Mn7N2Sn (space group P4/mmm, No. 123) was studied in r²SCAN, where its E_above_hull equals 0.0 meV per atom, its E_coh per atom equals 3.87 eV per atom, its Fermi-level density of states equals 0.47 per eV per atom, its bare electronic specific heat coefficient γ equals 11.1 mJ/(mol K²), its D_calc equals 6.71 g cm⁻³ and its energy of formation including the spin-orbit interaction equals -0.322 eV per atom. La2Pd4CuAl3 (space group P-4m2) was studied in r²SCAN, where its E_above_hull equals 36 meV per atom, its E_coh per atom equals 4.67 eV per atom, its Fermi-level density of states equals 0.59 per eV per atom, its bare electronic specific heat coefficient γ equals 13.9 mJ/(mol K²) and its D_calc equals 7.25 g cm⁻³. Ba2CaPd9 (space group R-3m, No. 166) was studied in r²SCAN, where its E_above_hull equals 44 meV per atom, its E_coh per atom equals 4.08 eV per atom, its Fermi-level density of states equals 0.82 per eV per atom, its bare electronic specific heat coefficient γ equals 23.0 mJ/(mol K²) and its D_calc equals 8.92 g cm⁻³. Within PBEsol+DMFT, vanadium tetraphosphide(001) surface (VP4) (space group C2/m, No. 12) (14.6 Å thick) is found to have an electronic heat capacity coefficient of 5.250 mJ/(mol K²). Within PBEsol+DMFT, CoNiPdInSb (space group Pmm2) (1 + 1 superlattice) is found to have an electronic heat capacity coefficient of 16.725 mJ/(mol K²). Within r²SCAN+rVV10, AuSbTe4 (space group C2/m, No. 12) is found to have an E_above_hull of 76 meV per atom, an E_coh per atom of 2.78 eV per atom, a Fermi-level density of states of 0.29 per eV per atom, a bare electronic specific heat coefficient γ of 4.08 mJ/(mol K²), a D_calc of 7.46 g cm⁻³ and an energy of formation including the spin-orbit interaction of -0.013 eV per atom. lithium gadolinium tetraphosphate (LiGdP4O12) (space group C2/c, No. 15) was studied in r²SCAN, where its constant-volume heat capacity (Cv, 50 K) equals 43 J/(mol K), its constant-volume heat capacity (Cv, 100 K) equals 110 J/(mol K), its constant-volume heat capacity (Cv, 200 K) equals 214 J/(mol K), its constant-volume heat capacity (Cv, 298 K) equals 281 J/(mol K), its constant-volume heat capacity (Cv, 600 K) equals 380 J/(mol K) and its constant-volume heat capacity (Cv, 1000 K) equals 419 J/(mol K). Co3Rh3Ta2 (space group Pmmm, No. 47) was studied in r²SCAN, where its E_above_hull equals 20 meV per atom, its E_coh per atom equals 6.16 eV per atom, its Fermi-level density of states equals 0.54 per eV per atom, its bare electronic specific heat coefficient γ equals 10.16 mJ/(mol K²), its D_calc equals 13.11 g cm⁻³ and its energy of formation including the spin-orbit interaction equals -0.365 eV per atom. KAg2SnCl8 (space group P-1) was studied in r²SCAN+rVV10, where its E_above_hull equals 72 meV per atom, its E_coh per atom equals 2.88 eV per atom, its Fermi-level density of states equals 0.15 per eV per atom, its bare electronic specific heat coefficient γ equals 4.2 mJ/(mol K²), its D_calc equals 3.55 g cm⁻³ and its energy of formation including the spin-orbit interaction equals -1.113 eV per atom. Ba2HfO6Rh (space group Fm-3m, No. 225) was studied in r²SCAN, where its E_above_hull equals 12 meV per atom, its E_coh per atom equals 6.04 eV per atom, its Fermi-level density of states equals 0.41 per eV per atom, its bare electronic specific heat coefficient γ equals 9.6 mJ/(mol K²), its D_calc equals 7.97 g cm⁻³ and its energy of formation including the spin-orbit interaction equals -2.749 eV per atom. Within r²SCAN, GaRh2Sc3 (space group P4/mmm, No. 123) is found to have an E_above_hull of 15 meV per atom, an E_coh per atom of 5.23 eV per atom, a Fermi-level density of states of 0.40 per eV per atom, a bare electronic specific heat coefficient γ of 5.64 mJ/(mol K²) and a D_calc of 6.58 g cm⁻³. Within r²SCAN, CdCN2 (space group R-3m) is found to have a mean linear thermal expansivity at 300 K of 9.604 ppm/K, a thermodynamic Grüneisen parameter γth at 300 K of 1.219, an isobaric heat capacity at 300 K of 70.00 J/(mol K) and an absolute entropy at 298.15 K of 83.24 J/(mol K). Within r²SCAN, Mo3Ti (space group P4/mmm, No. 123) is found to have an absolute entropy at 298.15 K of 114.36 J/(mol K). IrNdZr (space group Pnma, No. 62) was studied in r²SCAN, harmonic, where its ratio of upper to lower edge energy of the lowest-energy phonon gap with the r2SCAN meta-GGA (taken as 1 if gapless) equals 1.06, its ZPVE (r²SCAN) equals 21.9 meV per atom and its harmonic vibrational entropy at 298 K from r2SCAN equals 126.0 J/(mol K). In the lab, GaN (P63mc) shows a heat capacity of 35.4 J/(mol K) (single crystal, 298 K, DSC) and a standard entropy of 36.4 J/(mol K) (at 298 K, by low-temperature heat-capacity calorimetry). In the lab, GaN (hexagonal, P63mc) shows a linear thermal expansion coefficient of 5.59 10⁻⁶/K. B1 gallium nitride (GaN) was studied in GGA-PBEsol, where its mean linear thermal expansivity at 300 K equals 13.54 ppm/K, its thermodynamic Grüneisen parameter γth at 300 K equals 2.645, its isobaric heat capacity at 300 K equals 41.64 J/(mol K) and its absolute entropy at 298.15 K equals 40.54 J/(mol K). AgNZr2 (space group Cmcm, No. 63) was studied in r²SCAN, where its E_above_hull equals 0.0 meV per atom, its E_coh per atom equals 5.81 eV per atom, its Fermi-level density of states equals 0.36 per eV per atom, its bare electronic specific heat coefficient γ equals 3.36 mJ/(mol K²) and its D_calc equals 7.78 g cm⁻³. Ga4TaV3 (space group Cm, No. 8) was studied in PBEsol+DMFT, where its electronic heat capacity coefficient equals 10.592 mJ/(mol K²). Within r²SCAN, C36 ScFe2 (space group P63/mmc) is found to have an E_above_hull of 8 meV per atom, an E_coh per atom of 4.61 eV per atom, a Fermi-level density of states of 0.60 per eV per atom, a bare electronic specific heat coefficient γ of 4.26 mJ/(mol K²) and a D_calc of 5.96 g cm⁻³. Within PBEsol+DMFT, CoFe7 (space group Fm-3m, No. 225) (remark: doubtful: the result may owe much to the strain of another method's geometry) is found to have an electronic heat capacity coefficient of 63.056 mJ/(mol K²). Within PBEsol+DMFT, Ga2In3Lu3Ni (space group P-62m, No. 189) is found to have an electronic heat capacity coefficient of 6.192 mJ/(mol K²). Ni4P4V5 (space group I4/m, No. 87) was studied in r²SCAN, where its E_above_hull equals 0.0 meV per atom, its E_coh per atom equals 5.08 eV per atom, its Fermi-level density of states equals 0.58 per eV per atom, its bare electronic specific heat coefficient γ equals 17.8 mJ/(mol K²) and its D_calc equals 6.74 g cm⁻³. CaKNb2O6 (space group Cmmm, No. 65) (+4.5% shear deformation between [010] and [001]) was studied in PBEsol+DMFT, where its electronic heat capacity coefficient equals 6.31 mJ/(mol K²). Within r²SCAN, Ag7Ga2 (space group P-31m, No. 162) is found to have an E_above_hull of 31 meV per atom, an E_coh per atom of 2.85 eV per atom, a Fermi-level density of states of 0.29 per eV per atom, a bare electronic specific heat coefficient γ of 6.21 mJ/(mol K²) and a D_calc of 9.67 g cm⁻³. AlGaPt (space group F-43m, No. 216) was studied in r²SCAN, where its E_above_hull equals 8 meV per atom, its E_coh per atom equals 4.84 eV per atom, its Fermi-level density of states equals 0.36 per eV per atom, its bare electronic specific heat coefficient γ equals 2.58 mJ/(mol K²), its D_calc equals 9.37 g cm⁻³ and its energy of formation including the spin-orbit interaction equals -0.796 eV per atom. Within r²SCAN, La8Ag2Ga (space group C2/m) is found to have an E_above_hull of 20 meV per atom, an E_coh per atom of 3.86 eV per atom, a Fermi-level density of states of 0.90 per eV per atom, a bare electronic specific heat coefficient γ of 23.2 mJ/(mol K²) and a D_calc of 6.65 g cm⁻³. In the lab, Ti0.75Nb0.25 (alloy) shows a Sommerfeld coefficient of 8.45 mJ/(mol K²) (low-temperature specific heat). NbTi3 (space group Pmmn, No. 59) was studied in r²SCAN, where its E_above_hull equals 70 meV per atom, its E_coh per atom equals 5.05 eV per atom, its Fermi-level density of states equals 1.14 per eV per atom, its bare electronic specific heat coefficient γ equals 10.80 mJ/(mol K²) and its D_calc equals 5.63 g cm⁻³. amorphous In77Sn18Zr5 oxide was studied in r²SCAN+rVV10 (remark: a learned potential made the glass), where its vibrational entropy at 300 K equals 2.63 k_B per atom and its zero-point energy per atom equals 61.9 meV per atom. Within r²SCAN, CaMg3Sc2 (space group P4/mmm, No. 123) is found to have an E_above_hull of 40 meV per atom, an E_coh per atom of 2.59 eV per atom, a Fermi-level density of states of 0.71 per eV per atom, a bare electronic specific heat coefficient γ of 10.02 mJ/(mol K²) and a D_calc of 2.18 g cm⁻³. Within PET-OMAD-S (machine-learned potential), BiMg2SbSr (space group P3m1, No. 156) is found to have an absolute entropy at 298.15 K of 202.10 J/(mol K). Ni2S3Se (space group P-3m1, No. 164) was studied in PBEsol+DMFT, where its electronic heat capacity coefficient equals 7.794 mJ/(mol K²). Within r²SCAN, CHf6N (space group P-31c, No. 163) is found to have an E_above_hull of 61 meV per atom, an E_coh per atom of 7.08 eV per atom, a Fermi-level density of states of 0.68 per eV per atom, a bare electronic specific heat coefficient γ of 12.72 mJ/(mol K²), a D_calc of 12.83 g cm⁻³ and an energy of formation including the spin-orbit interaction of -0.762 eV per atom. Ni5SeZn (space group P4/mmm, No. 123) was studied in r²SCAN, where its E_above_hull equals 132 meV per atom, its E_coh per atom equals 4.01 eV per atom, its Fermi-level density of states equals 0.30 per eV per atom, its bare electronic specific heat coefficient γ equals 5.04 mJ/(mol K²) and its D_calc equals 8.64 g cm⁻³.